Calculated properties

In the lab, CdSe (P63mc) shows a thermal conductivity of 9 W/(m K) (295 K).
Task: estimate the Boltzmann equation in PBEsol result for zinc blende CdSe (temperature: 300, grain: 50).
Answer: average lattice thermal conductivity at 300 K from the Boltzmann transport equation (PBEsol) 8.17 W/(m K), PBEsol Boltzmann-transport lattice thermal conductivity κ$_l$ along the lowest-κ direction at 300 K 8.17 W/(m K), PBEsol-BTE phonon thermal conductivity anisotropy factor (maximum/minimum) at T = 300 K 1.00, PBEsol-BTE average phonon linewidth normalized by frequency at 300 K 2.7 %, relative contribution of phonon coherences to the lattice thermal conductivity at 300 K (BTE, PBEsol) 2 % and orientation-averaged lattice thermal conductivity κ$_{lat}$ including grain-boundary scattering (d = 50 nm, T = 300 K, PBEsol-BTE) 2.60 W/(m K)

Q: What does Boltzmann equation in PBEsol give for omeiite (OsAs$_2$)?
A: The average lattice thermal conductivity at 300 K from the Boltzmann transport equation (PBEsol) is 31.31 W/(m K).

Task: estimate the Boltzmann equation in PBEsol result for YCuSe$_2$ (No. 160).
Answer: average lattice thermal conductivity at 300 K from the Boltzmann transport equation (PBEsol) 2.04 W/(m K)

Q: What does Boltzmann equation in PBEsol give for NaAlSi$_2$S$_6$ (No. 9) (temperature: 300)?
A: The average lattice thermal conductivity at 300 K from the Boltzmann transport equation (PBEsol) is 0.86 W/(m K), the PBEsol Boltzmann-transport lattice thermal conductivity κ$_l$ along the lowest-κ direction at 300 K is 0.56 W/(m K), the PBEsol-BTE phonon thermal conductivity anisotropy factor (maximum/minimum) at T = 300 K is 2.20, the PBEsol-BTE average phonon linewidth normalized by frequency at 300 K is 6.5 % and the relative contribution of phonon coherences to the lattice thermal conductivity at 300 K (BTE, PBEsol) is 38 %.